Simulation summary

Calculations on amorphous Si oxynitride with 87% N with r2SCAN+rVV10 (remark: a learned potential made the glass; this method failed its lab check; its conductivities tend to be low) yield an Allen-Feldman thermal conductivity at 300 K of 1.41 W m⁻¹ K⁻¹ and a thermal diffusivity at 300 K of 0.682 mm²/s.

With rVV10, we obtain for C10H15N3O8 in P1 (remark: doubtful) a direction-averaged hole mass mh (harmonic mean) of 5.217 m_0.

Calculations on cubic Cu6NAsBi2 in Fm-3m with MACE-MPA-0 (machine-learned potential) yield an average volume per atom of 17 A^3/atom.

Calculations on tetragonal FeSb2O6 in P42/mnm with hybrid DFT (HSE06) yield a largest sphere-integrated Fe moment magnitude of 3.48 μ_B.

Calculations on tetragonal Sr2MgZn2 in P4/mbm with DFT (r2SCAN) yield a width of the hyperbolic frequency range of 0.00 eV and an average interband contribution to Im(ε) in the 800–2500 nm range of 30.

Calculations on orthorhombic Ca2IrPdAl4 in Amm2 with DFT (r2SCAN) yield a calculated energy band gap of 0.0 eV.

Calculations on orthorhombic FeAsO4 in Imma with r2SCAN+U yield an electron density-of-states effective mass of 13 m_0, an effective DOS Nc (T = 300 K) of 1.1e+21 cm⁻³, a gap to the next-higher conduction band in the same spin channel of 0.00 eV, a hole effective mass mh* of 3.0 m_0, an effective hole mass for density of states calculations of 5.0 m_0 and an effective density of states in the valence band at 300 K of 2.8e+20 cm⁻³.

Calculations on triclinic C10H8FeN4O2 in P-1 with r2SCAN+rVV10 yield an electric field gradient Vzz at Fe of -4.54 ×10²¹ V/m² and an EFG asymmetry (Fe) of 0.35.

Calculations on tetragonal Rh2MnSi in P4/mmm with DFT (r2SCAN) yield an average interband contribution to Im(ε) in the 800–2500 nm range of 31.

Calculations on a trigonal RuIr2Co2(10-10) slab in P-3m1 (6.9 Å film) with DFT (r2SCAN) (remark: doubtful) yield a total magnetic moment per atom of 0.8 Bohr magnetons per atom.

Calculations on trigonal AuNiSb2 in P-3m1 with vdW-DF3-opt2 yield a density of states N(E) averaged over approximately EF ± 0.2 eV of 0.428 states/eV per atom and a mean Fermi speed of 6.924 10⁵ m/s.

Calculations on Cs2NaLi2Br5 in P1 (+3% uniaxial strain along [100]) with evGW0@r2SCAN yield a calculated energy band gap of 7.1 eV.

With r2SCAN+rVV10, we obtain for Bi2Te3 in R-3c an in-plane electron effective mass m*ab of 0.19 m_0 and an effective mass of electrons along the crystallographic c axis of 0.17 m_0. Experimentally, Bi2Te3 (rhombohedral tetradymite, R-3m) has an electron mass of 0.06 m_e (in the basal plane, quantum oscillations). Experimentally, Bi2Te3 (tetradymite, R-3m) has an electron mass of 0.58 m_e (density-of-states).

Calculations on a TiN(100) (Fm-3m)/AlInAs2(001) (P-4m2) [zincblende (100)] stack with r2SCAN+rVV10 with HSE06 band edges (remark: this method failed a lab check: a barrier's change between two metals on one substrate) yield a Schottky barrier to the conduction band of 0.668 eV and a Schottky barrier to the valence band of 0.730 eV.

With r2SCAN with spin–orbit coupling, we obtain for ZnIn2SeS3 in P1 a split-off energy Δso of 0.15 eV, an energy separation of the spin-split valence bands of 5 meV, a spin-splitting coefficient αVB of 0.18 eV Å, a conduction-band spin splitting of 0.00 meV and a k-linear conduction-band spin-splitting coefficient of 0.14 eV Å.

Calculations on trigonal MgRh3In2 in P-3m1 with DFT (PBEsol) yield a minimum optical phonon frequency ω_min at the Γ point (imaginary modes negative) of 116.3 cm-1, a phonon-limited in-plane resistivity ρab at 300 K of 3.811 μΩ cm, a phonon contribution to the c-axis resistivity at 300 K of 7.362 μΩ cm, an electron-phonon coupling constant λ of 0.056 and an electronic mean free path at T = 300 K of 53.51 nm.

Calculations on spinel ZnAl2Se4 (at 600 K) with DFT (r2SCAN) yield an ω at 50% κph accumulation of 51 cm-1 and an ω at 90% κph accumulation of 126 cm-1.

Calculations on Mn3Ga2O8 in C2/m with r2SCAN+U yield an average QTAIM charge of Mn of 1.90 e, an average QTAIM charge of Ga of 1.99 e and an average QTAIM charge of O of -1.21 e.

Calculations on tetragonal Zn2SnSiP4 in I-4 with hybrid DFT (HSE06) yield a BTE-calculated κ_latt in the direction of easiest heat flow at 300 K (DFT-HSE06) of 28.44 W m⁻¹ K⁻¹.

With DD-RSH-CAM, we obtain for Al on Be's site in CdBeSe2 in Pna21 (remark: further charges may be stable) a trap level Et − Ev (+1/-1) of 3.22 eV and a trap depth Ec − Et (+1/-1) of 0.08 eV.

With r2SCAN with HSE06 band edges, we obtain for the O vacancy in orthorhombic Cu2MoO4 in Fddd a trap level Et − Ev (0/-1) of 1.86 eV, a trap depth Ec − Et (0/-1) of 0.68 eV, a trap level Et − Ev (-1/-2) of 2.46 eV and a trap depth Ec − Et (-1/-2) of 0.08 eV.

Calculations on perovskite NaZnF3 (at 300 K) with DFT (r2SCAN) yield an ω at 50% κph accumulation of 61 cm-1 and an ω at 90% κph accumulation of 318 cm-1.

Calculations on Li4V3(CO3)6 in P-1 with r2SCAN+U yield a calculated band gap of the insulating spin channel of 4.26 eV.

With r2SCAN+rVV10, we obtain for monoclinic Ba3Sr2CaS6 in C2/m a shear modulus of 30.9 GPa, a Young's modulus E of 77.1 GPa, a negative ratio of transverse to axial strain of 0.25, a ρ of 3.90 g/cm^3, a bulk modulus (K) of 51.0 GPa and a Ranganathan–Ostoja-Starzewski anisotropy index of 0.71.